Simulation summary

[DFT-r2SCAN] Sc2TiCrC4 (Immm, #71), spin-restricted: modulus of elasticity in shear = 141 GPa, Young modulus = 345 GPa
[DFT-PBEsol] ZnCr2O4 (zinc chromite) (Fd-3m, #227) (remark: not the ground state): largest local magnetic moment (spin contribution) = 2.830 Bohr magnetons
[DFT-PBE] La3TlN (Pm-3m, #221): atomic volume = 27.2 Å³ per atom
[DFT-r2SCAN] AgLuS2 (P21/c, #14): density ρ = 6.68 g/cm^3, crystal binding energy relative to isolated atoms = 4.77 eV atom⁻¹
[r²SCAN+rVV10] Li2PdI4 (I4/m): net magnetic moment μ = 0.00 Bohr magnetons per atom
[DFT-PBEsol] Ti2AlC MAX phase (P63/mmc): 300 K nanowire resistivity for a square cross section 8 nm on a side = 17.0 μΩ cm
[DFT-r2SCAN] C54 titanium disilicide: near-Fermi-level density of states (DOS, window half-width ≈ 0.2 eV) = 0.343 states/eV per atom, free-carrier plasma energy averaged over all directions = 5.335 eV, orientation-averaged ρλ product = 12.04 10⁻¹⁶ Ω m² [lab value: plasma energy 4.2 eV (optical)]
[DFT-PBEsol] AlAg (R-3m, #166), in the AlCu lattice: near-Fermi-level density of states (DOS, window half-width ≈ 0.2 eV) = 0.304 states/eV per atom, avg. Fermi velocity vF = 8.523 10⁵ m/s, free-carrier plasma energy averaged over all directions = 7.674 eV, basal-plane Drude plasma energy ħω_p = 7.964 eV, ħω_p,c = 7.057 eV, orientation-averaged ρλ product = 8.626 10⁻¹⁶ Ω m²
[DFT-PBEsol] WTiC (Cmmm), on the lattice of HfTiC: mean distance to the closest neighbouring atom = 2.148 Å, mean bond length between the W site and its 3 nearest neighbours = 2.254 Å
[DFT-r2SCAN] LaBi2O4Br (P4/mmm): static dielectric constant = 32.7
[DFT-PBE] BaIr3Zn2 (P6/mmm, #191): density ρ = 12.63 g/cm^3, energy above the lowest-energy combination of other phases = -43 meV/atom, crystal binding energy relative to isolated atoms = 4.53 eV atom⁻¹, total density of states (TDOS) at EF = 1.21 per eV per atom
[DFT-r2SCAN] Zr3Co3Zn3H2 (P-62m, #189): density ρ = 7.45 g/cm^3, energy above the lowest-energy combination of other phases = 68 meV/atom, crystal binding energy relative to isolated atoms = 3.97 eV atom⁻¹, total density of states (TDOS) at EF = 0.60 per eV per atom
[DFT-r2SCAN] NaLiZnS2 (P3m1, #156): density ρ = 2.91 g/cm^3, energy above the lowest-energy combination of other phases = -14 meV/atom, crystal binding energy relative to isolated atoms = 3.26 eV atom⁻¹ [lab value: NaLiZnS2 (P-3m1): density 2.885 g/cm³ (calculated from X-ray cell)]
[optB86b-vdW] ordered Se4I0.5Br0.5 (P1, #1): ΔHf = 0.00 eV atom⁻¹
[r²SCAN+rVV10] Ni2Rh4Hg7Pb5 (Cm, #8): density ρ = 13.36 g/cm^3, crystal binding energy relative to isolated atoms = 3.01 eV atom⁻¹, total density of states (TDOS) at EF = 0.45 per eV per atom
[DFT-PBEsol] face-centered tetragonal indium: Debye characteristic temperature from elastic data = 89.86 K [lab value: Debye temperature 110 K (tetragonal, calorimetric, low-temperature limit (0 K))]
[DFT-r2SCAN] rocksalt zinc(II) oxide, P = 6 GPa: conduction-band effective mass = 0.22 m0 [lab value: ZnO (wurtzite, P63mc) at ambient pressure: electron mass 0.275 m_e (6 K, cyclotron resonance)]
[DFT-r2SCAN] Ba2TcO3(OH)2 (P2/m, #10): density ρ = 5.63 g/cm^3, energy above the lowest-energy combination of other phases = 105 meV/atom, crystal binding energy relative to isolated atoms = 4.99 eV atom⁻¹
[DFT-PBEsol] beta-lithium nitride: bulk modulus B0 = 70 GPa
[r²SCAN+rVV10] CsNaMoSe4 (I-4, #82): ΔHf = -0.86 eV atom⁻¹
[DFT-r2SCAN] Li2CrMn2As3 (R-3m, #166): atomic volume = 17.5 Å³ per atom
[DFT-PBE] ordered Ge0.375Si0.625 (R3m, #160): a-axis length = 3.936 Å, lattice parameter c = 38.52 Å
[DFT-PBEsol] CuPt (P-6m2, #187): Debye characteristic temperature from elastic data = 319.6 K [lab value: CuPt (R-3m): Debye temperature 313.6 K (calorimetric, specific heat below 30 K)]
[DFT-r2SCAN] La2Hf3O9 (Pmc21, #26): static dielectric constant = 35.3